At the r²SCAN+D3(BJ)-ATM+SOC level, neutral N_i in SrLaRh2N2 in P-4m2 (24-atom cell, from the pure elements) shows a formation energy E_f of 1.07 eV.

According to DFT-HSE06, Ba4TiRuO8 in Cmmm (-1.5% uniaxial strain along [010]) has a calculated bandgap of 1.77 eV.

At the r²SCAN+rVV10 with HSE06 band edges level, V_Cs in CsAgHfTe3 in P21/m (in the growth that favours it most) shows a formation energy in the 0 charge state with the Fermi level at the valence band maximum of 0.39 eV and a formation energy in the -1 charge state with the Fermi level at the valence band maximum of 0.42 eV.

At the PBEsol + SOC level, HfTa3C4 in Pm-3m shows a superconducting gap Δ of 0.81 meV, a relative variation of the superconducting energy gap Δ of 40 %, a London penetration depth λL of 35 nm, a ξ of 140 nm, a Sommerfeld constant γ including the electron-phonon factor (1 + λ) of 9.1 mJ/(K² mol of formula units) and a sum of the spin-up and spin-down DOS at the Fermi energy of 0.29 per eV per atom.

According to DFT-HSE06, rubidium hexafluorocobaltate(III) (Rb3CoF6) in P-1 has a calculated bandgap of 4.23 eV.

At the mBEEF level, Ti2NbAl3 in P-3m1 shows a density of states within about 0.2 eV of the Fermi energy of 0.599 states/eV per atom.

At the r²SCAN+U level, adamite-type cobalt hydroxyphosphate shows an electric field gradient Vzz at H of 4.30 ×10²¹ V/m², an EFG asymmetry (H) of 0.02, a magnitude of the H quadrupole coupling constant of 0.297 MHz, a H NQR frequency ν_NQR (highest line) of 0.224 MHz, an electric field gradient Vzz at P of 0.94 ×10²¹ V/m² and an EFG asymmetry (P) of 0.01.

According to DFT-r2SCAN, Nb3SiB in Cmcm has a formation enthalpy of -0.65 eV per atom.

According to DFT-r2SCAN, SmMoO4Cl in C2/m has a formation enthalpy of -2.74 eV per atom.

At the r²SCAN+rVV10 level, PbGa2Br4 in Cmmm shows a calculated density of 4.74 g cm⁻³, an E_compound − E_competing phases of 124 meV atom⁻¹ and a cohesive energy of the solid of 2.85 eV per atom.

According to r²SCAN+rVV10 with HSE06 band edges, P63mc BeO(11-20) on F-43m BP(110) has a valence-band offset (BeO minus BP) of -4.06 eV and a conduction-band offset (BeO minus BP) of 3.58 eV.

According to HSE03, B5PAs2Sb2 in Imm2 has a calculated Eg^dir of 0.837 eV.

At the r²SCAN+rVV10 with HSE06 band edges level, P6/mmm SrAg5(0001) on R-3c Al6Ge5(10-11) (remark: this method failed a lab check: a barrier's change between two metals on one substrate) shows an n-type barrier height of 0.46 eV and a p-type barrier height of 0.35 eV.

At the DFT-r2SCAN level, K3Nb3O6(BO3)2 in P31m shows a frequency of the most intense IR-active phonon of 1228 cm⁻¹, a band strength A of the most intense IR absorption of 6673 km/mol, a total intensity of the IR-active modes of 36959 km/mol and a max. polar LO freq. of 1408 cm⁻¹.

At the r²SCAN+rVV10 level, Ba2CeUAs4 in P2/m shows a DOS at the Fermi level (SOC included) of 0.86 per eV per atom.

According to DFT-PBEsol, ScVB4 in Immm has a calculated bandgap of 0.00 eV.

According to DFT-r2SCAN, CrCu2ZnN in P4/mmm (remark: doubtful; without LO-TO splitting) has a highest optical phonon frequency at Γ of 568 cm⁻¹.

At the DFT-r2SCAN level, KCrP2S7 in C2 (at 300 K) shows a median speed of heat-carrying phonons along the highest-κ direction of 1.3 km s⁻¹ and a median lifetime of heat-carrying phonons along the direction of highest thermal conductivity of 1.6 ps.

According to DFT-r2SCAN, Pd7AgAs2 in I4/mmm has a formation enthalpy of -0.28 eV per atom.

At the r²SCAN+rVV10 level, La3IrBr3 in I4132 shows a volume per atom of 31.7 Å3/atom. Experimentally, it has a volume of 32.22 Å³/atom (293 K, diffraction).

According to DFT-r2SCAN, LaCuZnP2 in P3m1 has a formation enthalpy of -0.91 eV per atom.

At the DFT-HSE06 level, LuInO3 in R3c (on the lattice of LuBiO3) shows an electron effective mass m* of 0.29 m0.

According to DFT-r2SCAN, PdAu3In in Cmcm has a maximum ρλ over the transport axes of 17.0 ×10⁻¹⁶ Ω m².

At the DFT-r2SCAN level, ScMgRhGa in F-43m shows a Sc 3d orbital occupancy per atom of 1.9, a centre of gravity of the occupied Sc 3d states with respect to the Fermi energy of -2.08 eV, a Rh 4d orbital occupancy per atom of 8.6, a centre of gravity of the occupied Rh 4d states with respect to the Fermi energy of -2.31 eV, a Ga 4s orbital occupancy per atom of 1.4 and a centre of gravity of the occupied Ga 4s states with respect to the Fermi energy of -6.79 eV.

According to DFT-r2SCAN, CsAu3Ga2 in Pnma has a plasma energy of 2.94 eV, a r.m.s. Fermi speed of 5.01 ×10⁵ m/s, an interconnect figure of merit ρλ of 30.2 ×10⁻¹⁶ Ω m², a minimum plasma frequency of 1.94 eV, a largest principal plasma frequency of 3.85 eV and a ρλ product along the best axis of 19.0 ×10⁻¹⁶ Ω m².

At the DFT-r2SCAN level, MgAu4Al2 in P63/mmc shows a volume per atom of 16.9 Å3/atom.

According to r²SCAN+rVV10 with HSE06 band edges, Si on Ga's site in Ga2TeS2 in Cc (site 4a at 0 0.07 0) (remark: further charges may be stable) has a trap level Et − Ev (+/-) of 2.04 eV and a trap depth Ec − Et (+/-) of 0.49 eV.

At the DFT-r2SCAN level, CaLaPd2Zn2 in P-3m1 shows a NN Pd–Zn separation of 2.55 Å, a NN Ca–Zn separation of 3.14 Å and a NN La–Pd separation of 3.19 Å.

According to r²SCAN+D3(BJ), tetrafluorosilane (SiF4) in I-43m has a lowest optical phonon frequency at Γ (imaginary shown as negative) of 136.3 cm⁻¹.

At the DFT-r2SCAN level, Mo2Cr in P-3m1 shows a calculated bandgap of 0.00 eV.

According to DFT-r2SCAN, CaUSbO2 in I4mm has a magnitude of the Sb quadrupole coupling constant of 404 MHz, a Sb NQR frequency ν_NQR (highest line) of 121 MHz, an electric field gradient Vzz at O of -1.54 ×10²¹ V/m², an EFG asymmetry (O) of 0.24, a magnitude of the O quadrupole coupling constant of 0.955 MHz and an O NQR frequency ν_NQR (highest line) of 0.283 MHz.

At the DFT-PBEsol level, NiAl2Se4 in C2/m (remark: not the ground state; doubtful) shows a formation enthalpy of -0.58 eV per atom.